| crystal | space group | system | theory | remark | result | measured |
|---|---|---|---|---|---|---|
| Ga0.875In0.125As–In0.125Al0.375Ga0.5As0.75Sb0.25 heterointerface, (001) orientation, at the in-plane lattice constant of GaAs | - | - | HSE06 with spin–orbit coupling | - | electron barrier from the first layer into the second 0.465 eV; hole barrier from the first layer into the second -0.191 eV; computed first layer's gap 1.09 eV; computed second layer's gap 1.36 eV | - |
| RbCrP2SeS6 | C2 | - | HSE06 | - | computed least direct gap 3.10 eV | - |
| Fe3Ag3O4 | R-3m | - | r²SCAN | not the ground state | lowest optical phonon at the zone centre (negative if imaginary) 30.76 cm⁻¹ | - |
| RbZn2InCl6 | C2/c | - | r2SCAN+rVV10 | - | mean Bader basin volume (Rb) 27.1 Å³; mean Bader basin volume (Zn) 12.4 Å³; mean Bader basin volume (In) 31.6 Å³; mean Bader basin volume (Cl) 32.0 Å³ | - |
| (001) SrH4N2 surface | I41/amd | 5.5 Å slab | r²SCAN | - | surface energy 0.41 J/m² | - |
| (100) rock salt YN surface | - | - | r²SCAN | - | surface ionization energy 3.32 eV | - |
| SrSbS2F | P-1 | nitrogen dopant on a sulfur site, on the 2i (0.16, 0.38, 0.38) site | DD-RSH-CAM | - | transition level above valence band (+1/0) 1.44 eV; transition level below conduction band (+1/0) 1.01 eV; transition level above valence band (0/-1) 1.69 eV; transition level below conduction band (0/-1) 0.76 eV | - |
| Sc2GaBi | Cmcm | - | r²SCAN | - | reflectance (450 nm) 41 %; reflectance (550 nm) 48 %; reflectance (633 nm) 49 %; reflectance (650 nm) 49 % | - |
| La2ScAs2 | P4/mbm | - | r2SCAN+rVV10 | - | elastic constant (C11) 101 GPa; elastic constant (C12) 61.8 GPa; elastic constant (C13) 51.4 GPa; elastic constant (C33) 128 GPa; elastic constant (C44) 52.7 GPa; elastic constant (C66) 33.4 GPa | - |
| UFe2In | Fm-3m | - | LDA | - | volume 15.2 Å³ per atom | - |
| BaPdCr2O8 | P-3 | - | HSE06 | - | computed band gap 2.31 eV | - |
| Sc2BiS4 | C2/m | - | r²SCAN | - | lowest optical phonon at the zone centre (negative if imaginary) -58.10 cm⁻¹ | - |
| 6H-ZnS | P63mc | indium dopant on a zinc site, 2b position, (x, y, z) = (1/3, 2/3, 0.17), growth chemical potentials giving the defect its lowest E_form | r2SCAN with HSE06 band edges | further charges may be stable | formation energy with Fermi level at valence band top (charge +1) -1.54 eV; formation energy with Fermi level at valence band top (charge -1) 4.64 eV | - |
| Sr3GeTe4 | Pmn21 | - | r2SCAN+rVV10 | - | energy above hull 57 meV/atom; cohesive energy 3.98 eV/atom; density 4.92 g/cm³; formation energy with spin-orbit coupling -1.483 eV/atom | - |
| Y4SbSe3 | I4/mmm | - | r2SCAN+rVV10 | - | daylight through a 10 nm film 79 %; width of hyperbolic range 0.00 eV; mean interband ε2 from 800 to 2500 nm 2.9 | - |
| ThB2O5 | C2/c | at 300 kelvin | r²SCAN | - | cubic forces at classical thermal displacements percent of harmonic 13 | - |
| Cu2ZnBr4 | I-42m | - | DD-r2SCANH with spin-orbit coupling | - | excess of the least direct gap over the band gap by DD-r2SCANH 0.00 eV | - |
| Rb2AcLaSe4 | P2/m | - | PBEsol | - | static dielectric constant 12.3 | - |
| Y2MgCoC | P4/mmm | - | r²SCAN | - | field gradient Vzz (Co) -6.83 ×10²¹ V/m²; field gradient's asymmetry (Co) 0.00; quadrupole coupling size (Co) 69.4 MHz; highest NQR line (Co) 14.9 MHz; field gradient Vzz (C) -2.57 ×10²¹ V/m²; field gradient's asymmetry (C) 0.00 | - |
| Ca2IrPdAl4 | Amm2 | - | r²SCAN | - | plasma frequency 4.34 eV; rms Fermi velocity 5.68 ×10⁵ m/s; resistivity times mean free path 15.8 ×10⁻¹⁶ Ω m²; lowest plasma frequency 3.16 eV; highest plasma frequency 5.06 eV; resistivity times mean free path along best axis 11.9 ×10⁻¹⁶ Ω m² | - |
| Cu2AlGaO4 | P-3m1 | 1/1 superlattice | MACE-MPA-0 (machine-learned potential) | - | volume 10.9 Å³ per atom | - |
| ScZrN | P3m1 | - | r²SCAN | - | electrons per atom (filled shells, Sc 3d) 1.7; band centre from the Fermi level (filled shells, Sc 3d) -2.13 eV; electrons per atom (filled shells, Zr 4d) 2.7; band centre from the Fermi level (filled shells, Zr 4d) -2.07 eV; electrons per atom (filled shells, N 2p) 4.1; band centre from the Fermi level (filled shells, N 2p) -4.63 eV | - |
| CaMg2Cu4 | I4/mcm | - | r²SCAN | - | nearest neighbours (Cu–Cu) 2.52 Å; nearest neighbours (Mg–Cu) 2.60 Å; nearest neighbours (Ca–Cu) 3.07 Å | - |
| ZrNi4Al3 | R-3m | - | r²SCAN | - | permittivity at 633 nm (ε1) -2.5; permittivity at 633 nm (ε2) 14 | - |
| RbBe2F5 | C2 | - | r²SCAN | - | electronic permittivity 1.84; ionic permittivity 2.67; refractive index 1.36; birefringence 0.007; reflectance below the gap 0.023; electronic polarisability 5.87 Å³ per formula unit | RbBe2F5 (phase not stated): refractive index = 1.332 (mean index) |
| RhCo2 | Fd-3m | - | r²SCAN | - | density of states within about 0.2 eV of the Fermi level 0.700 states/eV per atom; spin polarisation near the Fermi level -66.55 %; shear modulus (Hill average) 97.99 GPa; Young's modulus (Hill average) 257.1 GPa; elastic constant C11 332.8 GPa; elastic constant C12 174.8 GPa | - |
| hexagonal LiO | P63/mmc | +0.75% axial strain in the [1-100] direction | TASK | - | median energy of the optical transitions 12.68 eV | - |
| Cs2Ge2O3 | R-3m | - | GAM | - | mean electron effective mass 0.27 electron masses | - |
| Ta4Co5As5 | I-4 | silicon dopant on an arsenic site, at (0.09, 0.21, 0.75), Wyckoff 8g, synthesis conditions most conducive to this defect | r2SCAN with HSE06 band edges | further charges may be stable | formation energy with Fermi level at valence band top (charge 0) 0.90 eV; formation energy with Fermi level at valence band top (charge -1) 1.81 eV | - |
| MgMoN2 | P63/mmc | - | Boltzmann equation in r2SCAN | - | share of the lattice thermal conductivity that is tunnelling between modes at 300 K by the Boltzmann equation in r2SCAN 0.25 %; ratio of the lattice thermal conductivity in r2SCAN at 300 K in the best direction to that in the worst 2.2; lattice thermal conductivity in r2SCAN at 300 K in the worst direction 30.53 W/(m K); mean width of the phonons, as a share of their frequency, in r2SCAN at 300 K 0.4 %; mean lattice thermal conductivity at 300 K by the Boltzmann equation in r2SCAN 55.02 W/(m K) | - |
| MnH2I4 | P-1 | - | r2SCAN+U+rVV10 | - | hole mass (along a) 0.38 m_e | - |
| CdP2 | Pna21 | - | PET-OMat-S+D3(BJ) (machine-learned potential) | - | volume 23.0 Å³ per atom | volume = 23.07 Å³/atom (diffraction) |